r2SCAN, with polar phonons by Feynman's polaron predicts that Au2SO4 (C222) has a phonon-renormalised electron mass (Fröhlich polaron) of 0.902 m₀.

Our DFT code (PBEsol) predicts that the (001) surface of silicon after addition of 1 N and 3 O (geometry 389457) has an E − E_start of -4.87 eV.

r2SCAN+rVV10 gives AgHgAuS2 (P2_1/m) an E_form of -0.14 eV atom⁻¹.

DFT-r2SCAN gives barium platinate (BaPtO3) (P6_3/mmc) a density of 8.76 g/cm3, a formation energy ΔEcp relative to the most competing phases of 84 meV per atom and a cohesive energy of the solid of 4.88 eV atom⁻¹.

HSEsol predicts that CsAuTe (I4/mmm) has a calculated VBM–CBM gap of 1.86 eV.

r2SCAN+rVV10 gives the (103) facet of LuOs2As2 (I4/mmm) an E_surf of 1.15 J/m².

WC gives rock salt strontium selenide (at 2 GPa) a calculated VBM–CBM gap of 1.93 eV. In the lab, SrSe (NaCl type, Fm-3m) at ambient pressure shows an optical gap of 3.73 eV (300 K, absorption edge).

DFT-PBE predicts that magnesium oxide (MgO) (+3% shear strain between [110] and [001]) has a calculated VBM–CBM gap of 4.38 eV. When unstrained MgO (Fm-3m) is measured, the band gap is 7.77 eV (reflectance).

DFT-r2SCAN gives ScMgB (P-3m1) a magnetic moment per atom of 0.00 μ_B/atom.

time-dependent LDA gives Cs2NaAlBr6 (Fm-3m) a main EELS peak energy (TDDFT) of 19.6 eV.

PBEsol+D3(BJ) predicts that zinc blende boron phosphide (-1.5% uniaxial strain along [110]) has a strain energy of 3.307 meV per atom and an axial stress under uniaxial loading (tensile positive) of -6.145 GPa.

DFT-PBEsol gives alpha-cesium chloride (Pm-3m) (at 1 GPa) a mean clamped-ion dielectric constant of 3.072, a long-wavelength refractive index n∞ averaged over polarisation directions of 1.753 and an optical birefringence (extraordinary minus ordinary) of 0.000. Experiment gives CsCl (Pm-3m) at ambient pressure an electronic permittivity of 2.6 (table mostly at 300 K). Experiment gives CsCl (cubic, Pm-3m) at ambient pressure a refractive index of 1.6418 (at 589 nm, 298 K).

DFT-PBEsol gives palladium (Pd) (at 6 GPa) an a of 3.840 angstrom, a density of 12.49 g/cm3, a mean distance to the closest neighbouring atom of 2.715 angstrom, a shortest Pd–neighbor distance in the first coordination shell of 2.715 angstrom, a d_max from Pd to its first coordination shell of 2.715 angstrom and a volumetric change of -2.693 %. When Pd (Fm-3m) at ambient pressure is measured, the density is 11.9 g/cm³ (288 to 293 K). When Pd (cubic, Fm-3m) at ambient pressure is measured, a = 3.89 Å.

PET-OMAD-S (machine-learned potential) gives rock salt scandium arsenide (Fm-3m) (at 10 GPa) a G_VRH of 61.04 GPa, a modulus of elasticity (Hill average) of 158.0 GPa, an elastic stiffness constant C11 of 308.9 GPa, an elastic stiffness constant C12 of 37.55 GPa, an elastic stiffness constant C44 of 33.36 GPa and a νH of 0.294.

DFT-r2SCAN predicts that KZnN (P63/mmc) has a magnetic moment per atom of 0.00 μ_B/atom.

VASP (PBE, half hole) predicts that F–Si(O)(O)–CH2–Si–CH3 dimers at +1% strain has a ΔBE(O 1s) of -0.39 eV, a left-atom Si 2p BE shift of 3.65 eV and a 2p core-level shift (CLS) of the right-hand silicon atom of 0.55 eV.

DFT-r2SCAN predicts that ZrCoGeH (P4/nmm) has a magnetic moment per atom of 0.00 μ_B/atom.

DFT-r2SCAN gives CsRbPtC2 (P3m1) (temperature: 300, carriers: holes, doping: 19) a hole drift mobility along the second-best axis at T = 300 K from AMSET of 0 cm²/(V s), a fraction of hole scattering due to polar phonons in the pure crystal at 300 K of 90 %, a hole POP scattering rate at 300 K (undoped crystal) of 210.2 per ps, a p-type conductivity at p = 10¹⁹ cm⁻³ and 300 K (AMSET) of 36 S/cm, a hole deformation potential of 3.7 eV and a clamped-ion permittivity ε∞ used for AMSET transport calculations of 6.3.

DFT-r2SCAN predicts that bismuthinite (Bi2S3) (Pnma) has a −ΔE_rxn for O2 uptake of 3.81 eV per molecule and an O2 uptake by weight in the first reaction step of 28.0 %.

DFT-PBEsol predicts that the (100) facet of ordered Sn0.5Ge0.5O2 (Cmmm) (12.9 Å film) has an E_vac − E_VBM of 8.00 eV.

r2SCAN+rVV10 predicts that ErOCl (R-3m) has a density of 6.55 g/cm3 and a formation energy ΔEcp relative to the most competing phases of -113 meV per atom.

DFT-PBE predicts that ordered Sc0.5Al0.5N (P-4m2) (+0.75% biaxial strain in the (100) plane) has an orientationally averaged effective hole mass (harmonic average) of 1.936 m₀, a strain energy of 1.442 meV per atom and an average in-plane stress (σxx + σyy)/2 (tensile > 0) of 2.381 GPa.

DFT-r2SCAN gives K2Ga2GeAs4 (Ibam) a magnetic moment per atom of 0.00 μ_B/atom.

PBE0 predicts that ordered Cd0.5Hg0.5Te (P-4m2) has a calculated VBM–CBM gap of 1.11 eV.